Within PET-MAD-S 1.6 (machine-learned potential), Li2BaAsP [I4mm, No. 107] is found to have a lowest optical phonon at the zone centre (negative if imaginary) of 102.0 cm⁻¹.
The (Ca(Al) + Cu(i)) complex in alpha-alumina [R-3c, No. 167] was studied in r2SCAN meta-GGA, where its binding energy (positive if they attract) (Ca_Al(0) + Cu_i(+2) → Ca_Al–Cu_i(+2)) equals 1.44 eV, its binding energy (positive if they attract) (Ca_Al(-1) + Cu_i(+2) → Ca_Al–Cu_i(+1)) equals 1.02 eV and its binding energy (positive if they attract) (Ca_Al(-1) + Cu_i(+1) → Ca_Al–Cu_i(0)) equals 0.72 eV.
RhSb2O6 [P42/mnm] was studied in r2SCAN meta-GGA, where its shear modulus equals 81.7 GPa, its Young's modulus equals 216 GPa, its Poisson ratio equals 0.32, its density equals 6.87 g/cm³, its hydrostatic bulk modulus equals 199 GPa and its universal anisotropy index equals 1.8.
Mo2CrMn3 [R-3m, No. 166] was studied in PET-OMat-S (machine-learned potential), where its elastic constant C44 equals 72.57 GPa, its Poisson's ratio (Hill average) equals 0.361, its longitudinal speed of sound in a polycrystal equals 6.276 km/s, its transverse speed of sound in a polycrystal equals 2.928 km/s and its elastic Debye temperature equals 422.7 K.
Na2HfWO6 [R-3, No. 148] was studied in r2SCAN shifted to the HSE06 gap, where its refractive index at 589 nm (across c) equals 2.19 and its refractive index at 589 nm (along c) equals 2.20.
Within HSE06+SOC, BiIn2S4 [Imma, No. 74] is found to have a undoped Seebeck coefficient with scattering by density of states (300 K) of 11 μV/K, a undoped Seebeck coefficient with scattering by density of states (600 K) of 20 μV/K and a undoped Seebeck coefficient with scattering by density of states (900 K) of 28 μV/K.
Within r2SCAN meta-GGA, Sr2VH6 [Fm-3m, No. 225] is found to have a formation energy of -0.57 eV per atom.
Within r2SCAN+rVV10, BaHfAs2 [R-3m, No. 166] is found to have a bulk modulus of 72 GPa.
Ba2MgZn3Ge4 [P-4m2, No. 115] was studied in r2SCAN meta-GGA, where its interband ε2 (0.5 eV) equals 27, its interband ε2 (0.75 eV) equals 14, its interband ε2 (1 eV) equals 9.7, its interband ε2 (1.25 eV) equals 8.0, its interband ε2 (1.5 eV) equals 13 and its interband ε2 (2 eV) equals 17.
Measurements on HgV2(P2O7)2 (P-1) find a volume of 12.29 Å³/atom (diffraction). HgV2(P2O7)2 [P-1, No. 2] was studied in r2SCAN+U, where its volume equals 12.4 Å³ per atom.
Within r2SCAN+U, nickel metavanadate (NiV2O6) [C2/m, No. 12] (at 600 K) is found to have a frequency below which heat is carried (50%) of 100 cm-1 and a frequency below which heat is carried (90%) of 719 cm-1.
the (111) cubic magnesium silicide surface was studied in r2SCAN meta-GGA, where its surface energy equals 0.67 J/m².